According to r2SCAN meta-GGA, Ni2Rh (Cmcm) has a volume of 11.9 Å³/atom.
According to r2SCAN+rVV10, GeRbScSe3 (P2_1/m) has an electron mass (along b) of 0.16 m_e, an electron mass (at 14° from a) of 1.4 m_e and an electron mass (at 14° from the normal to the ab plane) of 5.3 m_e.
At the M11 level, YAlCO (R-3m) shows a computed band gap of 6.20 eV.
According to HSE06 hybrid DFT, MnGeTe3 (R-3) (spins ferromagnetic) has a largest spin moment on one atom of 4.199 μB.
According to GLLB-SC, spinel cadmium aluminate (at 4 GPa) (remark: doubtful) has a hole mass (harmonic mean over directions) of 0.974 m_e.
At the r2SCAN+rVV10 level, a stannite Cu2HgSiTe4(110) slab (I-42m) (terminated by a half layer of Cu over Te) shows an outer atoms move out from slab middle (Cu) of -0.74 Å.
At the r2SCAN meta-GGA level, a disordered solid solution of VxZr1−xN (x = 0.75) (Fm-3m) shows a mixing energy of 27.9 meV/atom, an interaction parameter of 0.297 eV per shared site, a density of 6.26 g/cm³ and a volume above Vegard's law of 3.1 %.
According to r2SCAN meta-GGA, Ti3SnO8 (P2) has an electron density of states mass of 2.0 m_e, an effective density of conduction states at 300 K of 7.1e+19 per cm³, a distance to the next conduction band of 0.31 eV, a hole mass of 3.4 m_e, a hole density of states mass of 3.4 m_e and an effective density of valence states at 300 K of 1.6e+20 per cm³.
Measurements on CaZrO3 (Pm-3m) find a volume of 12.99 Å³/atom (diffraction). According to r2SCAN+D3(BJ), CaZrO3 (Cmcm) has a volume of 12.5 Å³/atom.
According to r2SCAN+rVV10 and r2SCAN, vacancy-ordered double perovskite rubidium hexabromopalladate has an electron Frohlich coupling of 1.57, an electron polaron binding of 18 meV, an electron polaron mass of 0.56 m_e, a hole Frohlich coupling of 2.92, a hole polaron binding of 34 meV and a hole polaron mass of 2.6 m_e.
At the diffusion Monte Carlo on cohesion (with LDA's fixed nodes) level, ordered Sr0.8Ca0.2Cl2 (Immm) shows a cohesive energy by diffusion Monte Carlo of 4.28 eV per atom.
According to r2SCAN meta-GGA, CeH6NaOs (F-43m) has a field gradient Vzz (Na) of 0.00 ×10²¹ V/m², a field gradient Vzz (Ce) of 0.00 ×10²¹ V/m², a field gradient Vzz (Os) of 0.00 ×10²¹ V/m², a field gradient Vzz (H) of 1.01 ×10²¹ V/m², a field gradient's asymmetry (H) of 0.27 and a quadrupole coupling size (H) of 0.070 MHz.
According to r2SCAN meta-GGA, Be3HgS2Se2 (Pmm2) has a lowest optical phonon at the zone centre (negative if imaginary) of 28.80 cm⁻¹.
According to MACE-MPA-0 (machine-learned potential), C2PSeTi4 (P-6m2) has a bulk modulus of 175 GPa.
According to r2SCAN+U, a Co2Mn3O8(110) slab (Pmn2_1) (terminated by O over Mn (out of MnO), O (out of MnO2), MnO (out of MnO2), O (out of MnO), O and MnO) has a moment within spheres of topmost atoms (Mn) of 2.59 μB.
At the r2SCAN meta-GGA level, Bi2Hf3Pd4Sb2 (I-42m) shows a mean Bader charge (Hf) of 1.73 e, a mean Bader charge (Pd) of -1.06 e, a mean Bader charge (Bi) of -0.29 e and a mean Bader charge (Sb) of -0.17 e.
At the N12-SX level, a neutral W vacancy defect in NbReSe8W2 (Imm2) (24-atom cell) shows a computed widest gap near the Fermi level of 0.228 eV and a computed gap between filled and empty levels of 0.228 eV.
At the r2SCAN+rVV10 with HSE06 band edges level, F-43m ZnS(100) on Fm-3m AgCl(100) shows a valence offset (film less substrate) of 0.571 eV and a conduction offset (film less substrate) of 1.62 eV.
According to r2SCAN meta-GGA, S7UY4 (Cm) has a sizes of spin moments (with spin-orbit coupling, U) of 2.29 μB.
At the r2SCAN meta-GGA level, Cu2GaY2 (C2/c) shows a volume of 19.5 Å³/atom.
At the r2SCAN meta-GGA level, Ra2AgF6 (Cmce) shows a field gradient Vzz (Ag) of -12.1 ×10²¹ V/m², a field gradient's asymmetry (Ag) of 0.05, a field gradient Vzz (Ra) of 11.0 ×10²¹ V/m² and a field gradient's asymmetry (Ra) of 0.46.
According to r2SCAN meta-GGA, a stannite CuGaSe4Zn2(101) slab (terminated by a half layer of Cu over Se) has a surface energy of 0.52 J/m2.
According to r2SCAN meta-GGA, La2NiSnN (P21/m) has a mean interband ε2 from 800 to 2500 nm of 21.
According to r2SCAN with HSE06 band edges, a B vacancy defect in BFN2Sr2 (Pnma) (in the growth that favours it most) has a formation energy with Fermi level in mid gap of 1.10 eV.
According to r2SCAN with HSE06's shift, a-Ge-Te-Se (36 at.% Te and 27 at.% Se, balance Ge) (remark: a learned potential made the glass) has a refractive index at 1550 nm of 3.713.
According to r2SCAN meta-GGA, Na3PO4·3H2O (R3) has an electron effective mass of 0.49 m_e.
At the r2SCAN meta-GGA level, BaO6RuSn (P-31c) shows a mean Bader basin volume (Ba) of 25.9 Å³, a mean Bader basin volume (Sn) of 10.3 Å³, a mean Bader basin volume (Ru) of 9.5 Å³ and a mean Bader basin volume (O) of 15.7 Å³.
According to r2SCAN meta-GGA, Cr5VW4 (P4/mmm) has a mean interband ε2 from 800 to 2500 nm of 35.
At the r2SCAN + spin-orbit coupling level, AuN12Rb (C2/c) shows a valence spin splitting of 0.00 meV, a valence spin splitting coefficient α of 0.00 eV Å, a conduction spin splitting of 0.00 meV and a conduction spin splitting coefficient α of 0.00 eV Å.
At the r2SCAN meta-GGA level, Zr3Ni2Ru (P4/mmm) shows a mean Bader charge (Zr) of 1.43 e, a mean Bader charge (Ni) of -1.35 e and a mean Bader charge (Ru) of -1.57 e.
When WSe2 (P63/mmc) is measured, the density is 9.32 g/cm³. At the r2SCAN+rVV10 level, tungsten diselenide (WSe2) (P-6m2) shows a density of 8.89 g/cm³.
At the r2SCAN meta-GGA level, Cu3NiCr8Se16 (R3m) shows a magnetisation of 0.42 T and a spin polarisation at Fermi level of 49 %.